{"formula": "magnesium oxide MgO", "measured": "linear thermal expansion coefficient 13.5 10⁻⁶/K (average), Grüneisen parameter 1.515 (rock salt, 293 K), heat capacity 37.2 J/(mol K) (300 K), standard entropy 6.44 cal/(mol K) (periclase, 298 K)", "xc": "DFT (PBEsol)", "αV/3 (300 K) [10⁻⁶/K]": 10.73, "Grüneisen parameter at 300 K": 1.571, "heat capacity Cp at 300 K [J/(mol K)]": 37.68, "S(298.15 K) [J/(mol K)]": 27.38}
{"formula": "MnFe3", "sg": "Pm-3m", "xc": "PET-OMAD-S (machine-learned potential)", "αV/3 (300 K) [10⁻⁶/K]": 10.56, "Grüneisen parameter at 300 K": 2.413, "heat capacity Cp at 300 K [J/(mol K)]": 93.12, "S(298.15 K) [J/(mol K)]": 102.08}
{"formula": "Al1 Ba1 Nb1 O6 Sr1", "sg": "F-43m", "xc": "r2SCAN meta-GGA", "αV/3 (300 K) [10⁻⁶/K]": 8.104, "Grüneisen parameter at 300 K": 1.667, "heat capacity Cp at 300 K [J/(mol K)]": 197.1, "S(298.15 K) [J/(mol K)]": 195.9}
{"formula": "Ge1 Hf2 O8 Si1", "sg": "I-4m2", "xc": "PET-OMAD-S (machine-learned potential)", "αV/3 (300 K) [10⁻⁶/K]": 2.926, "Grüneisen parameter at 300 K": 0.721, "heat capacity Cp at 300 K [J/(mol K)]": 212.3, "S(298.15 K) [J/(mol K)]": 203.6}
{"formula": "CdSn3Se4", "sg": "Pm-3m", "xc": "DFT (PBEsol)", "αV/3 (300 K) [10⁻⁶/K]": 19.72, "Grüneisen parameter at 300 K": 2.151, "heat capacity Cp at 300 K [J/(mol K)]": 204.00, "S(298.15 K) [J/(mol K)]": 366.88}
{"formula": "L12 TiAl3", "sg": "Pm-3m", "measured": "TiAl3 (I4/mmm): linear thermal expansion coefficient 14 10⁻⁶/K; TiAl3 (γ, I4/mmm): standard entropy 94.6 J/(mol K) (298 K); TiAl3 (I4/mmm): heat capacity 98.38 J/(mol K) (298 K)", "xc": "PET-OMAD-S (machine-learned potential)", "αV/3 (300 K) [10⁻⁶/K]": 10.67, "Grüneisen parameter at 300 K": 1.307, "heat capacity Cp at 300 K [J/(mol K)]": 89.88, "S(298.15 K) [J/(mol K)]": 94.60}
{"formula": "Al2 Ge1 Li2 Si1", "sg": "P-4m2", "xc": "PET-OMAD-S (machine-learned potential)", "αV/3 (300 K) [10⁻⁶/K]": 13.42, "Grüneisen parameter at 300 K": 1.187, "heat capacity Cp at 300 K [J/(mol K)]": 131.16, "S(298.15 K) [J/(mol K)]": 137.52}
{"formula": "Al4 As4 Ga1 Sb1", "sg": "Imm2", "xc": "r2SCAN meta-GGA", "αV/3 (300 K) [10⁻⁶/K]": 4.324, "Grüneisen parameter at 300 K": 0.594, "heat capacity Cp at 300 K [J/(mol K)]": 224.0, "S(298.15 K) [J/(mol K)]": 295.7}
{"formula": "B2 ScRu", "sg": "Pm-3m", "xc": "PET-OMAD-S (machine-learned potential)", "αV/3 (300 K) [10⁻⁶/K]": 8.946, "Grüneisen parameter at 300 K": 1.545, "heat capacity Cp at 300 K [J/(mol K)]": 47.28, "S(298.15 K) [J/(mol K)]": 62.32}
{"formula": "B2 CoAl", "sg": "Pm-3m", "measured": "standard entropy 54.4 J/(mol K) (cubic, 298 K)", "xc": "r2SCAN meta-GGA", "αV/3 (300 K) [10⁻⁶/K]": 8.444, "Grüneisen parameter at 300 K": 1.600, "heat capacity Cp at 300 K [J/(mol K)]": 43.30, "S(298.15 K) [J/(mol K)]": 40.10}
{"formula": "BaMg intermetallic", "sg": "Pm-3m", "xc": "DFT (PBEsol)", "αV/3 (300 K) [10⁻⁶/K]": 17.39, "Grüneisen parameter at 300 K": 0.884, "heat capacity Cp at 300 K [J/(mol K)]": 50.86, "S(298.15 K) [J/(mol K)]": 97.70}
{"formula": "Pt4SeS3", "sg": "I-42m", "xc": "r2SCAN meta-GGA", "αV/3 (300 K) [10⁻⁶/K]": 3.973, "Grüneisen parameter at 300 K": 0.807, "heat capacity Cp at 300 K [J/(mol K)]": 177.36, "S(298.15 K) [J/(mol K)]": 238.24}
{"formula": "Cl1 H3 Rb4", "sg": "Pm-3m", "xc": "r2SCAN meta-GGA", "αV/3 (300 K) [10⁻⁶/K]": 34.04, "Grüneisen parameter at 300 K": 1.221, "heat capacity Cp at 300 K [J/(mol K)]": 178.80, "S(298.15 K) [J/(mol K)]": 297.20}
{"formula": "CuRhO2", "sg": "C2/m", "xc": "DFT (PBEsol)", "αV/3 (300 K) [10⁻⁶/K]": 4.046, "Grüneisen parameter at 300 K": 0.787, "heat capacity Cp at 300 K [J/(mol K)]": 74.76, "S(298.15 K) [J/(mol K)]": 79.72}
{"formula": "NiSc intermetallic", "sg": "Pm-3m", "xc": "r2SCAN meta-GGA", "αV/3 (300 K) [10⁻⁶/K]": 11.91, "Grüneisen parameter at 300 K": 1.636, "heat capacity Cp at 300 K [J/(mol K)]": 48.90, "S(298.15 K) [J/(mol K)]": 68.16}
{"formula": "magnesium sulfide MgS", "sg": "R3m", "measured": "MgS (Fm-3m): heat capacity 45.6 J/(mol K) (298 K), standard entropy 50.33 J/(mol K) (298.15 K); MgS (cubic, Fm-3m): linear thermal expansion coefficient 14.6 10⁻⁶/K", "xc": "r2SCAN meta-GGA", "αV/3 (300 K) [10⁻⁶/K]": 5.570, "Grüneisen parameter at 300 K": 0.635, "heat capacity Cp at 300 K [J/(mol K)]": 43.72, "S(298.15 K) [J/(mol K)]": 49.08}
{"formula": "AlB2-type MgB2", "measured": "linear thermal expansion coefficient 8.1 10⁻⁶/K, heat capacity 47.8 J/(mol K) (298 K), standard entropy 8.6 cal/(mol K) (298 K)", "xc": "DFT (PBEsol)", "αV/3 (300 K) [10⁻⁶/K]": 8.077, "Grüneisen parameter at 300 K": 1.246, "heat capacity Cp at 300 K [J/(mol K)]": 49.26, "S(298.15 K) [J/(mol K)]": 33.93}
{"formula": "zirconium aluminum boride ZrAl2B6", "sg": "R-3m", "xc": "DFT (PBEsol)", "αV/3 (300 K) [10⁻⁶/K]": 9.339, "Grüneisen parameter at 300 K": 1.836, "heat capacity Cp at 300 K [J/(mol K)]": 151.20, "S(298.15 K) [J/(mol K)]": 124.38}
{"formula": "palladium platinum telluride PdPt2Te6", "sg": "R-3", "xc": "DFT (PBEsol)", "αV/3 (300 K) [10⁻⁶/K]": 10.48, "Grüneisen parameter at 300 K": 1.176, "heat capacity Cp at 300 K [J/(mol K)]": 222.84, "S(298.15 K) [J/(mol K)]": 368.55}
{"formula": "calcium cadmium antimonide CaCd2Sb2", "sg": "C2/m", "xc": "DFT (PBEsol)", "αV/3 (300 K) [10⁻⁶/K]": 14.49, "Grüneisen parameter at 300 K": 1.347, "heat capacity Cp at 300 K [J/(mol K)]": 123.80, "S(298.15 K) [J/(mol K)]": 228.85}
{"formula": "B2 CoGa", "sg": "Pm-3m", "xc": "r2SCAN meta-GGA", "αV/3 (300 K) [10⁻⁶/K]": 11.31, "Grüneisen parameter at 300 K": 2.023, "heat capacity Cp at 300 K [J/(mol K)]": 47.78, "S(298.15 K) [J/(mol K)]": 56.96}
{"formula": "C2 Mo3 P1", "sg": "R32", "xc": "PET-OMAD-S (machine-learned potential)", "αV/3 (300 K) [10⁻⁶/K]": 4.758, "Grüneisen parameter at 300 K": 1.494, "heat capacity Cp at 300 K [J/(mol K)]": 115.80, "S(298.15 K) [J/(mol K)]": 100.32}
{"formula": "YCd intermetallic", "sg": "R-3m", "xc": "DFT (PBEsol)", "αV/3 (300 K) [10⁻⁶/K]": 11.76, "Grüneisen parameter at 300 K": 1.363, "heat capacity Cp at 300 K [J/(mol K)]": 51.00, "S(298.15 K) [J/(mol K)]": 92.52}
{"formula": "Pd3PtAl8 intermetallic", "sg": "Pm-3m", "xc": "DFT (PBEsol)", "αV/3 (300 K) [10⁻⁶/K]": 9.114, "Grüneisen parameter at 300 K": 1.522, "heat capacity Cp at 300 K [J/(mol K)]": 279.6, "S(298.15 K) [J/(mol K)]": 346.2}